TlB3O6 (#5) / HSE / theoretical lowest direct bandgap 3.60 eV / theoretical band gap with SOC 3.27 eV / theoretical lowest direct energy gap with spin–orbit effects 3.62 eV
Cr2GdLiO8 (#119) / r²SCAN / theoretical lowest direct bandgap 2.40 eV
CsAuSiH6 (P1) / HSE / theoretical lowest direct bandgap 4.91 eV / theoretical band gap with SOC 4.70 eV / theoretical lowest direct energy gap with spin–orbit effects 4.77 eV
wulfenite (PbMoO4) (I41/a) / HSE / theoretical lowest direct bandgap 3.77 eV / theoretical band gap with SOC 3.48 eV
CdTiSiO5 (C2/c) / HSE06+D3 / theoretical lowest direct bandgap 4.38 eV / theoretical band gap with SOC 4.29 eV / crystal density 5.01 g cm⁻³ / E_hull (compound itself excluded from the hull) 3 meV atom⁻¹
Cs3Cd(NO3)I4 (Pnma) / HSE / theoretical lowest direct bandgap 4.23 eV / theoretical band gap with SOC 3.95 eV / theoretical lowest direct energy gap with spin–orbit effects 3.95 eV
ZnRbP (#194) / r2SCAN+rVV10 / theoretical lowest direct bandgap 1.11 eV
Li3TmBi2Se6 (C2/m) / HSE (remark: 4f levels left out) / theoretical lowest direct bandgap 2.52 eV
InHTe (#12) / HSE / theoretical lowest direct bandgap 2.09 eV / theoretical band gap with SOC 1.78 eV / theoretical lowest direct energy gap with spin–orbit effects 1.93 eV
lithium hydrogen tartrate (C4H5LiO6) (#4) / HSE / theoretical lowest direct bandgap 6.38 eV / theoretical band gap with SOC 6.32 eV
LiInI4O12 (#2) / HSE / theoretical lowest direct bandgap 4.68 eV / theoretical band gap with SOC 4.60 eV / theoretical lowest direct energy gap with spin–orbit effects 4.62 eV; vs measured: band gap 4.27 eV (optical diffuse reflectance)
InMgLiCl6 (#163) / HSE / theoretical lowest direct bandgap 5.02 eV / theoretical band gap with SOC 5.01 eV
CsY5S8 (C2/m) / HSE / theoretical lowest direct bandgap 3.20 eV / theoretical band gap with SOC 3.07 eV
CdCuK2F6 (#65) / r2SCAN+U / theoretical lowest direct bandgap 2.45 eV
Ca3Ti2O7 (Pbcn) / HSE / theoretical lowest direct bandgap 4.22 eV / theoretical band gap with SOC 4.14 eV; vs measured: Ca3Ti2O7 (Cmc21): band gap 3.94 eV (single crystal, 300 K, optical absorption)
Cs3Cr2O8H (C2/m) / r²SCAN / theoretical lowest direct bandgap 3.29 eV
PdCl3 (C2/c) / HSE / theoretical lowest direct bandgap 1.49 eV / theoretical band gap with SOC 1.34 eV
CuYGeSe3 (#63) / HSE / theoretical lowest direct bandgap 0.98 eV / theoretical band gap with SOC 0.92 eV
ordered K0.5Na0.5MgF3 (#225) / HSE / theoretical lowest direct bandgap 8.86 eV
SrGeV2O8 (#12) / r²SCAN / theoretical lowest direct bandgap 3.75 eV
VTaF6 (#166) / HSE / theoretical lowest direct bandgap 2.30 eV
Hf2Pa3Ho3O16 (#229) / HSE (remark: 4f levels left out) / theoretical lowest direct bandgap 4.68 eV
BaLa3Y2ScHfO12 (P1) / HSE / theoretical lowest direct bandgap 6.06 eV / theoretical band gap with SOC 6.02 eV
PuCuSrS3 (#63) / r²SCAN / theoretical lowest direct bandgap 0.69 eV / theoretical band gap with SOC 0.49 eV
zinc orthophosphate (Zn3(PO4)2) (#14) / HSE / theoretical lowest direct bandgap 5.69 eV / theoretical band gap with SOC 5.14 eV
VK3Se4 (#62) / HSE / theoretical lowest direct bandgap 2.07 eV
ZrTeSe (#186) / HSE / theoretical lowest direct bandgap 0.96 eV / theoretical band gap with SOC 0.00 eV
AlNiBi2O6 (#146) / HSE / theoretical lowest direct bandgap 1.18 eV / theoretical band gap with SOC 0.93 eV
ordered Cs1.5Rb0.5TlF3 (#12) / HSE / theoretical lowest direct bandgap 5.29 eV / theoretical band gap with SOC 4.95 eV / theoretical lowest direct energy gap with spin–orbit effects 5.13 eV
KTaO3 (Pm-3m) / HSE / theoretical lowest direct bandgap 4.24 eV / crystal density 7.03 g cm⁻³ / E_hull (compound itself excluded from the hull) -65 meV atom⁻¹; vs measured: smallest direct gap 4.35 eV (single crystal, spectroscopic ellipsometry), density 7.013 g/cm³ (perovskite type, X-ray cell volume)
AmTl5S4 (#12) / HSE / theoretical lowest direct bandgap 1.63 eV
SrCa8Bi6 (R-3) / HSE / theoretical lowest direct bandgap 1.21 eV / theoretical band gap with SOC 0.91 eV / theoretical lowest direct energy gap with spin–orbit effects 0.91 eV